Simulation summary

According to DFT-PBEsol, Hg1 Se6 Zn5 in P3m1 has a volume of 23.4 Å³ per atom.

According to r2SCAN+rVV10, Pb3CuO4 in Cmcm has a volume of 20.2 Å³ per atom.

At the DFT-PBEsol level, SrCu2Te2 in I4/mmm shows a volume of 23.5 Å³ per atom.

According to DFT-r2SCAN, Hf1 La1 Na1 O4 in P4/nmm has a volume of 14.9 Å³ per atom.

At the r2SCAN+U+rVV10 level, Cl6 Cr1 Sr1 Tl1 in P-31c shows a volume of 29.3 Å³ per atom.

According to DFT-r2SCAN, La4 Sc2 Y5 in C2/m has a volume of 33.5 Å³ per atom.

According to DFT-r2SCAN, Ag2 Cu1 Sr3 in Pnma has a volume of 30.9 Å³ per atom.

At the PET-MAD-S 1.6 (machine-learned potential) level, Ge1 Si1 in I-4m2 shows a volume of 16.9 Å³ per atom.

At the rev-vdW-DF2 level, Pt1 S1 Se1 in P2/m shows a volume of 21.0 Å³ per atom.

At the DFT-PBEsol level, NaCdSb in P63/mmc shows a volume of 27.6 Å³ per atom.

At the DFT-r2SCAN level, Si2ON2 in Pbcn shows a volume of 11.9 Å³ per atom. Experiment gives Si2ON2 (Cmc21) a volume of 11.76 Å³/atom (diffraction).

At the DFT-HSE06 level, F6 Fe1 Mo1 in P2/c shows a volume of 18.9 Å³ per atom.

At the r2SCAN+D3(BJ) level, Pt2 Se5 Te3 Zr2 in P3m1 (-1.2% biaxial strain in the (0001) plane) shows a volume of 24.7 Å³ per atom.

According to DFT (LDA), Hf1 Pt2 Se8 Sn1 in P2/m (-1.2% uniaxial strain along [100]) has a volume of 21.9 Å³ per atom.

According to r2SCAN+D3(BJ), F2 O6 Sb2 Ti1 in P-3m1 has a volume of 13.6 Å³ per atom.

According to r2SCAN+U, Fe1 O4 V1 in Pnc2 has a volume of 10.1 Å³ per atom. Experiment gives Fe1 O4 V1 (Cmcm) a volume of 11.86 Å³/atom (diffraction).

According to DFT-r2SCAN, Np1 O6 Sr3 in R-3 has a volume of 17.3 Å³ per atom.

At the r2SCAN+rVV10 level, BaSe2S in P-421m shows a volume of 27.4 Å³ per atom.

According to DFT-r2SCAN, Be1 Bi18 C1 In4 Zr30 in P31m has a volume of 22.6 Å³ per atom.

According to DFT-PBEsol, Cd2 Se1 Te1 in P3m1 has a volume of 31.2 Å³ per atom.

At the PET-MAD-S 1.6 (machine-learned potential) level, KTlPb2Cl6 in R3 (+3% biaxial strain in the (10-10) plane) shows a volume of 34.3 Å³ per atom.

According to DFT-r2SCAN, Na2Al2As3 in P21/c has a volume of 22.7 Å³ per atom. When Na2Al2As3 (P21/c) is measured, the volume is 22.70 Å³/atom (diffraction).

According to DFT-r2SCAN, Ga2 Ir1 Rh1 in P4/mmm has a volume of 13.7 Å³ per atom.

At the DFT-r2SCAN level, As1 Au1 C2 Mn4 in P-6m2 shows a volume of 11.8 Å³ per atom.